DFT results

cubic EuScReH6 (F-43m, no. 216); r²SCAN; volume 9.9 Å³ per atom
Zn2(NH2)Cl3 (C2); r2SCAN+rVV10; volume 16.7 Å³ per atom
antifluorite Rb2O; GGA-PBE; volume 27.1 Å³ per atom [measured: volume 25.52 Å³/atom (diffraction)]
Gd2MnFeO6 (P21/c); r2SCAN+U+rVV10; volume 11.4 Å³ per atom